DFT results

DFT-r2SCAN gives Hf3Mn2Zn (P4/mmm) an ε_2 at 0.5 eV excluding the intraband (Drude) term of 60, an ε_2 at 0.75 eV excluding the intraband (Drude) term of 46, an ε_2 at 1 eV excluding the intraband (Drude) term of 27, an ε_2 at 1.25 eV excluding the intraband (Drude) term of 21, an ε_2 at 1.5 eV excluding the intraband (Drude) term of 17 and an ε_2 at 2 eV excluding the intraband (Drude) term of 15.
When TaS2 (2H, P63/mmc) is measured, the highest zone-centre phonon is 400 cm⁻¹ (Raman spectroscopy). HSE06+D3(BJ) gives 4Hb-TaS2 (remark: without LO-TO splitting) a maximum zone-center phonon frequency (no LO-TO splitting) of 417 cm⁻¹.
DFT-r2SCAN predicts that Rb2AlTe3O12 (R-3m) has an avg. Bader charge (Rb) of 0.91 e, an avg. Bader charge (Al) of 2.61 e, an avg. Bader charge (Te) of 3.50 e and an avg. Bader charge (O) of -1.24 e.
r2SCAN+rVV10 predicts that I4/m Nb21S8(110) on Fm-3m LiI(100) has a shortest distance across the interface of 2.83 Å.
BEEF-vdW gives Nb2CAs MAX phase a C33 of 335 GPa, a C44 of 163 GPa and a C66 of 108 GPa.
DFT-r2SCAN gives Y3Cu4Ge4 (Immm) a copper electric field gradient (V_zz) of -1.75 ×10²¹ V/m², an asymmetry parameter of the electric field gradient at Cu of 0.67, an absolute value of the nuclear quadrupole coupling constant of copper of 9.33 MHz and a highest-frequency Cu NQR line of 5.01 MHz.
WC gives cubic antiperovskite Ca3GeO (Pm-3m) (+3% biaxial strain in the (001) plane, other dimensions held) a ΔE vs. the undeformed cell of 16.42 meV/atom and an average in-plane stress (σ_xx + σ_yy)/2 (tensile > 0) of 4.065 GPa.
DFT-r2SCAN predicts that Si5Sn (Cmmm) (remark: doubtful: it includes the strain energy of another functional's geometry) has a formation enthalpy of 0.7 eV/atom.
DFT-r2SCAN gives YNi4B2 (P4_2/mnm) a formation enthalpy of -0.4 eV/atom.
When Co2MnSi (L21, Fm-3m) is measured, the ordered moment is 3.6 μB (for Mn). When Co2MnSi (full Heusler, Fm-3m) is measured, the saturation magnetisation is 1.27 T. DFT-r2SCAN gives Co2MnSi (P4/mmm) a largest local moment of 3.09 μ_B, a magnetization of 1.33 T, an absolute value of the spin polarization at E_F of 100 % and a ferromagnetic stabilization energy relative to the lowest competing magnetic order of 121 meV per magnetic atom.
DFT-r2SCAN gives MgCu6Zn5 (Cmmm) a visible transmittance T_vis at a film thickness of 10 nm of 64 %, a hyperbolic bandwidth of 0.00 eV and an average imaginary part of the interband relative permittivity (800–2500 nm) of 22.
DFT-HSE06 predicts that a nearest-neighbor Sc_Hf–Sr_Hf pair in ferroelectric orthorhombic HfO2 (remark: the host may rearrange around Sc_Hf–Sr_Hf(+1); another spin is within 0.1 eV) has a total magnetic moment in charge state +1 of 0 μ_B.
DFT-r2SCAN gives TiCoPdAl (F-43m) a magnetic moment of 0.0 Bohr magnetons per atom.
DFT-r2SCAN gives TaRhAu (I4mm) an average DOS within approximately ±0.4 eV of the Fermi level of 0.493 states/eV per atom.
DFT-r2SCAN gives Tutton salt Cs2Zn(SO4)2·6H2O a hole effective mass along the b axis of 17 m₀, a hole mass m_h at 2 degrees from [101] of 24 m₀ and a hole effective mass at 20° from the a axis of 45 m₀.
r2SCAN+rVV10 with HSE06 band edges gives Im-3m Ta(110) on Pm-3m CsBr(110) (remark: this method failed a lab check: a barrier's change between two metals on one substrate) an E_c − E_F at the interface of 1.81 eV and an E_F − E_v at the interface of 3.75 eV.